{"formula": "ZrHfSbAs", "sg": "P-6m2", "case": "(11-20) face, 5.8 Å thick", "xc": "HSE06", "remark": "doubtful: it includes the strain energy of another functional's geometry", "surface energy [J/m²]": 1.47}
{"formula": "InHg2CuS4", "sg": "Pmn21", "case": "substitutional F on the S site (FS), 2a (0, 0.16, 0.65)", "xc": "r2SCAN with HSE06 band edges", "(+/0) thermodynamic transition level above the valence band edge [eV]": 0.72, "donor ionization energy (+/0) [eV]": 0.00}
{"formula": "C22H40N14S4", "sg": "P-1", "xc": "r2SCAN+rVV10", "electron DOS effective mass [m0]": 9.7, "Nc at 300 K [per cm³]": 7.6e+20, "gap to the next-higher conduction band [eV]": 0.00, "hole effective mass mh* [m0]": 9.5, "valence-band density-of-states effective mass [m0]": 8.8, "Nv at 300 K [per cm³]": 6.5e+20}
{"formula": "EuB2O4", "sg": "Pbcn", "xc": "r²SCAN", "slope of Eg versus pressure [meV/GPa]": 31.2, "calculated band gap volume deformation potential [eV]": -1.92, "calculated direct-gap volume deformation potential aV [eV]": -1.92, "d(log moment)/d(log volume)": 0.00, "incompressibility K [GPa]": 61.5}
{"formula": "warwickite-type MgScO4B", "case": "calculated at 300 K", "xc": "r²SCAN", "cubic anharmonic force as a percentage of the harmonic force at classical thermal displacements": 13, "four-phonon scattering as a percentage of all scattering of heat-carrying phonons": 11, "tunnelling contribution as a percentage of thermal conductivity": 10}
{"formula": "1T-HfSe2", "sg": "P-3m1", "case": "substitutional Mn on the Hf site (MnHf), 1 of 9 replaced", "xc": "rVV10", "calculated largest energy gap near the Fermi level [eV]": 0.211, "calculated HOMO-LUMO energy gap ΔEHL [eV]": 0.211, "measured": "undoped HfSe2 (1T octahedral layered, P-3m1): band gap = 1.13 eV"}
{"formula": "Sm3BO3S3", "sg": "P-1", "xc": "r²SCAN", "κph,a (300 K, r2SCAN BTE) [W m-1 K-1]": 3.70, "lattice contribution to the thermal conductivity along b at 300 K (Boltzmann transport, r2SCAN meta-GGA) [W m-1 K-1]": 2.79, "lattice thermal conductivity along the c axis at 300 K (BTE, r2SCAN) [W m-1 K-1]": 3.15, "mean free path above which phonons carry half of the heat at 300 K (Boltzmann transport, r²SCAN) [nm]": 44.6, "κL (avg., isotopically pure, 300 K, r2SCAN-BTE) [W m-1 K-1]": 3.25, "4-phonon to total scattering rate ratio for heat-carrying modes (phonon BTE, r2SCAN, 300 K) [%]": 8.0}
{"formula": "Ca4FeNi2C5", "sg": "C2/m", "xc": "r²SCAN", "slope of Eg versus pressure [meV/GPa]": 10.1, "calculated band gap volume deformation potential [eV]": -0.81, "calculated direct-gap volume deformation potential aV [eV]": -0.91, "d(log moment)/d(log volume)": 0.65, "incompressibility K [GPa]": 79.9}
{"formula": "Pd9LaBa2", "sg": "R-3m", "xc": "r²SCAN", "optical reflectivity R at 450 nm [%]": 51, "optical reflectivity R at 550 nm [%]": 53, "optical reflectivity R at 633 nm [%]": 54, "optical reflectivity R at 650 nm [%]": 55}
{"formula": "LaAlB2O6", "sg": "R-3", "xc": "r²SCAN", "highest longitudinal-optic (LO) polar mode frequency [cm⁻¹]": 1401}
{"formula": "Sr3BN3", "sg": "P4/mmm", "case": "vacant B site (VB)", "xc": "r2SCAN with HSE06 band edges", "(+/0) thermodynamic transition level above the valence band edge [eV]": 0.83, "donor ionization energy (+/0) [eV]": 0.50, "(2-/3-) thermodynamic transition level above the valence band edge [eV]": 1.26, "(2-/3-) thermodynamic transition level below the conduction band edge [eV]": 0.07}
{"formula": "HfMnAs", "sg": "P21/m", "xc": "r²SCAN", "D(EF) with spin-orbit interaction [per eV per atom]": 0.46}
{"formula": "HgLiCsTe2", "sg": "I-4m2", "case": "substitutional N on the Te site (NTe)", "xc": "r2SCAN+rVV10 with HSE06 band edges", "E_ZPL (hole capture, initial charge -1) [eV]": 0.96, "relaxation energy E_rel (hole capture, initial charge -1) [eV]": 0.57, "average phonon energy for hole capture in charge state -1 [meV]": 17, "Huang–Rhys factor (lower bound) for hole capture in the -1 charge state": 34.0, "classical energy barrier for hole capture by multiphonon emission at charge -1 [eV]": 0.07}
{"formula": "orthorhombic P2O5(100) with a SiO2(100) (P41212) overlayer", "xc": "r2SCAN+rVV10", "work of separation W_sep [J/m²]": 1.84, "shortest interfacial contact distance [Å]": 1.60, "dipole potential step across the interface [eV]": -0.19}
{"formula": "Nb3CrO6", "sg": "P1", "xc": "r2SCAN+U", "calculated density [g/cm^3]": 6.40, "formation energy with respect to competing phases [meV per atom]": 148}
{"formula": "Zn6Pt3Ba2", "sg": "P-62m", "xc": "r²SCAN", "remark": "metallic, and in good metals electrons carry most of the heat", "Pugh's ratio B/G": 2.71, "longitudinal sound velocity [km s⁻¹]": 3.14, "shear sound velocity [km s⁻¹]": 1.56, "average sound velocity [km s⁻¹]": 1.75, "Debye temp. [K]": 189, "minimum lattice thermal conductivity [W m-1 K-1]": 0.46}
{"formula": "α-cristobalite SiO2", "sg": "P41212", "case": "+4.5% [001]/[100] shear strain", "xc": "HSE06+BSE", "binding energy Eb of the lowest-energy direct exciton [eV]": 1.260, "index of refraction n at a wavelength of 589 nm accounting for electron-hole attraction": 1.525, "measured": "unstrained SiO2 (low-cristobalite, P41212): refractive index = 1.487 (at 589 nm, 298 K, synthetic, mean index, white light, immersion); unstrained SiO2 (α-quartz, P3121): exciton binding energy = 0.6 eV (single crystal, approximate, absorption edge minus first exciton peak)"}
{"formula": "BaBiO4B", "sg": "C2/m", "xc": "r²SCAN", "strongest IR peak position [cm⁻¹]": 1283, "infrared intensity IIR of the strongest IR-active phonon [km/mol]": 1626, "combined IR intensity of all vibrational modes [km/mol]": 4829, "highest longitudinal-optic (LO) polar mode frequency [cm⁻¹]": 1355}
{"formula": "Al3Fe2", "sg": "I4/mmm", "case": "(001) face, 7.1 Å thick", "xc": "r²SCAN", "N(E) within ~0.2 eV of EF [states/eV per atom]": 0.508, "maximum local spin moment [Bohr magnetons]": 0.056}
{"formula": "Mg5CuAg4", "sg": "P4/mmm", "xc": "r²SCAN", "ε1 at 633 nm": -13, "Im(ε) at 633 nm": 21}
{"formula": "CdMg3Te4", "sg": "P-43m", "case": "substitutional Li on the Cd site (LiCd), at the allowed chemical potentials that minimize its formation energy", "xc": "r2SCAN+rVV10 with HSE06 band edges", "remark": "further charges may be stable", "formation energy (EF = Eg/2) [eV]": 0.23}
{"formula": "ZrHf2Se6", "sg": "C2/m", "case": "p-type conduction", "xc": "r2SCAN with spin–orbit coupling", "remark": "The undoped crystal's own electrons and holes change the coefficient by 10 μV/K or more up to 10¹⁸ per cm³ at 600 K and up to 10¹⁹ at 900 K, and the second set's often at heavier doping and lower temperature too. Those values hang on the gap, and on giving electrons and holes the same relaxation time. r2SCAN usually makes a gap too narrow. HSE06 gives these bands a gap of 0.77 eV", "maximum S²σ/τ at 300 K for abs(S) ≥ 100 μV/K [×10¹⁰ W/(m K² s)]": 6.0}
{"formula": "SnInAu2Ba", "case": "slab cut parallel to the (100) plane, approx. thickness 9 Å, Pt instead of the outermost Au", "xc": "PBEsol", "E_vac − EF [eV]": 3.68}
{"formula": "AlAsO4", "sg": "C2221", "xc": "r²SCAN", "mh* (∥ c) [m0]": 3.4, "hole effective mass along b [m0]": 3.9, "mh* along a [m0]": 4.0}